When MoPd₃Si₂ [P4/mmm, No. 123] is calculated with SevenNet-l3i5 (machine-learned potential) (remark: without LO-TO splitting), the highest phonon wavenumber at q = 0 (without LO–TO splitting) is 350 1/cm.
We ran SevenNet-l3i5 (machine-learned potential) on La₃CoSn [Pm-3m, No. 221] (-0.8% isotropic strain within the (111) plane) (remark: without LO-TO splitting) and found that its highest phonon wavenumber at q = 0 (without LO–TO splitting) is 152 1/cm.
We ran DFT (r2SCAN) on CuCdGaS₃ [Cm, No. 8] (remark: without LO-TO splitting) and found that its highest phonon wavenumber at q = 0 (without LO–TO splitting) is 372 1/cm.
We ran optB88-vdW on YZrSn [P4/nmm, No. 129] (remark: without LO-TO splitting) and found that its highest phonon wavenumber at q = 0 (without LO–TO splitting) is 200 1/cm.
We ran rVV10 on GeSb₂Se₄ [R-3m, No. 166] (ε = -2.25% along [0001], all other strain components zero) (remark: without LO-TO splitting) and found that its highest phonon wavenumber at q = 0 (without LO–TO splitting) is 195 1/cm.
We ran DFT-PBEsol on CoNiTe₂O₂ [P4mm, No. 99] (biaxially strained by +2.4% in the (001) plane, cell otherwise fixed) (remark: without LO-TO splitting) and found that its highest phonon wavenumber at q = 0 (without LO–TO splitting) is 510 1/cm.
We ran MACE-MPA-0 (machine-learned potential) on Sr8TiRuO12 [R-3] (remark: without LO-TO splitting) and found that its highest phonon wavenumber at q = 0 (without LO–TO splitting) is 559 1/cm.
When ScAl₂N₃ [Immm, No. 71] is calculated with DFT (r2SCAN) (remark: without LO-TO splitting), the highest phonon wavenumber at q = 0 (without LO–TO splitting) is 688 1/cm.
When Cd₃ZnS₄ [P-43m, No. 215] (pressure: 6 GPa) is calculated with DFT-PBEsol (remark: without LO-TO splitting), the highest phonon wavenumber at q = 0 (without LO–TO splitting) is 334 1/cm.
When TiNb2 [Cmmm] is calculated with DFT-PBEsol (remark: without LO-TO splitting), the highest phonon wavenumber at q = 0 (without LO–TO splitting) is 229 1/cm.
We ran hybrid DFT (HSE06) on Sr₃Ag₂Cu₂P₄ [P-3m1, No. 164] (remark: without LO-TO splitting) and found that its highest phonon wavenumber at q = 0 (without LO–TO splitting) is 314 1/cm.
When YInSSe [R3m] is calculated with DFT-PBEsol (remark: without LO-TO splitting), the highest phonon wavenumber at q = 0 (without LO–TO splitting) is 237 1/cm.
When NS₂O [P-1, No. 2] (pressure: 6 GPa) is calculated with HSE06+D3(BJ) (remark: without LO-TO splitting), the highest phonon wavenumber at q = 0 (without LO–TO splitting) is 1248 1/cm.
We ran PET-OMat-S (machine-learned potential) on RuZn₂Al₆ [P-62m, No. 189] (remark: without LO-TO splitting) and found that its highest phonon wavenumber at q = 0 (without LO–TO splitting) is 342 1/cm.
When Ca₃Cu₂O₅ [Immm, No. 71] is calculated with DFT (r2SCAN) (remark: without LO-TO splitting), the highest phonon wavenumber at q = 0 (without LO–TO splitting) is 638 1/cm.
When AgSeF₅ [Cc, No. 9] is calculated with DFT (r2SCAN) (remark: without LO-TO splitting), the highest phonon wavenumber at q = 0 (without LO–TO splitting) is 684 1/cm.
We ran HSE06+D3(BJ) on InGaS2 [R3m] (remark: without LO-TO splitting) and found that its highest phonon wavenumber at q = 0 (without LO–TO splitting) is 350 1/cm.
When ZrTi₂Pt₃Si₃ [P3m1, No. 156] is calculated with PET-OMat-S (machine-learned potential) (remark: without LO-TO splitting), the highest phonon wavenumber at q = 0 (without LO–TO splitting) is 333 1/cm.
When Cs2Se5 [C2/m] is calculated with DFT-PBEsol (remark: without LO-TO splitting), the highest phonon wavenumber at q = 0 (without LO–TO splitting) is 244 1/cm.
We ran DFT-PBEsol on NaIn₂BiI₆ [R3, No. 146] (remark: without LO-TO splitting) and found that its highest phonon wavenumber at q = 0 (without LO–TO splitting) is 131 1/cm.
We ran r2SCAN+U on Ca₂V₃O₈ [P6₃, No. 173] (remark: without LO-TO splitting) and found that its highest phonon wavenumber at q = 0 (without LO–TO splitting) is 763 1/cm.
We ran SevenNet-0 (machine-learned potential) on MoZnAl₂ [I-4m2, No. 119] (remark: without LO-TO splitting) and found that its highest phonon wavenumber at q = 0 (without LO–TO splitting) is 276 1/cm.
When ZnSnP₂ [R3m, No. 160] (cell parameters taken from ZnSnAs₂) is calculated with DFT-PBEsol (remark: without LO-TO splitting), the highest phonon wavenumber at q = 0 (without LO–TO splitting) is 297 1/cm.
We ran SevenNet-l3i5 (machine-learned potential) on MgSn₃S₂Se₂ [R-3m, No. 166] (remark: without LO-TO splitting) and found that its highest phonon wavenumber at q = 0 (without LO–TO splitting) is 222 1/cm.
We ran DFT-PBEsol on Ba₄PoTe₃ [Pm-3m, No. 221] (+0.8% isotropic strain within the (001) plane) (remark: without LO-TO splitting) and found that its highest phonon wavenumber at q = 0 (without LO–TO splitting) is 101 1/cm.
We ran hybrid DFT (HSE06) on Mg2Hg2ZnS5 [R3m] (-1.5% biaxial strain in the (11-20) plane) (remark: without LO-TO splitting) and found that its highest phonon wavenumber at q = 0 (without LO–TO splitting) is 401 1/cm.
We ran r2SCAN+rVV10 on AgHg₂InTe₄ [I-42m, No. 121] (remark: without LO-TO splitting) and found that its highest phonon wavenumber at q = 0 (without LO–TO splitting) is 166 1/cm.
When CaLaGaSi [Amm2, No. 38] is calculated with hybrid DFT (HSE06) (remark: without LO-TO splitting), the highest phonon wavenumber at q = 0 (without LO–TO splitting) is 286 1/cm.
We ran DFT-PBEsol on As₂O₃ [P31c, No. 159] (remark: without LO-TO splitting) and found that its highest phonon wavenumber at q = 0 (without LO–TO splitting) is 742 1/cm. Measurements on As2O3 (P21/c) find a highest zone-centre phonon of 814 cm⁻¹ (Raman).
We ran DFT (r2SCAN) on Cs3PO4 [Pnma] (remark: without LO-TO splitting) and found that its highest phonon wavenumber at q = 0 (without LO–TO splitting) is 1013 1/cm.
When SnPtS4 [P2/m] is calculated with PET-OMAD-S (machine-learned potential) (remark: without LO-TO splitting), the highest phonon wavenumber at q = 0 (without LO–TO splitting) is 360 1/cm.
We ran PBEsol+D3(BJ) on CaClI [C2/m] (remark: without LO-TO splitting) and found that its highest phonon wavenumber at q = 0 (without LO–TO splitting) is 253 1/cm.